First-principles data

C₆H₄CsNO₃ (space group P2₁/c) by r²SCAN+rVV10 → volume per atom 12 Å^3/atom; vs measured: volume 12.73 Å³/atom (296 K, diffraction)
cubic HgCsCl₃ by DFT-HSE06 → theoretical direct band gap 2.02 eV, theoretical band gap in the presence of spin-orbit coupling 0.45 eV, theoretical SOC-corrected minimum direct gap 1.95 eV
Al₃PtTa₂ (space group R3̄m) by MACE-MPA-0 (machine-learned potential) → frequency of the lowest Γ-point optical mode (negative values denote imaginary frequencies) 58.82 cm⁻¹
α-Zn₂BaAs₂, (100) face, terminated by a half-occupied layer of Ba over As, Zn, Zn, As, As, Zn, Zn, As, 2 Ba and As by DFT-r2SCAN → γ_surf 0.8 J m⁻²
epsilon-V₄Ag₂O₁₁ by DFT-r2SCAN → electron m* (∥ b) 0.72 m_e, electron effective mass at 18° from the normal to the ab plane 5.4 m_e
Nb2Ru3Sn2 (space group R3m), at 600 K by DFT-r2SCAN → phonon frequency at which cumulative κ_lat reaches 50% of the total 71 cm⁻¹, phonon frequency at which cumulative κ_lat reaches 90% of the total 173 cm⁻¹
Os(0001)/Y₂SiO₅(1̄11) by r²SCAN+rVV10 (remark: this method failed a lab check: a work of adhesion's change between two substrates) → W_sep 1.29 J m⁻², adhesion work (no more than twice the surface energy of the metal) 1.29 J m⁻², wetting angle 130 °
CrMnI₄ (space group C2/m) by r²SCAN+U+rVV10 → saturation magnetization 0.058 T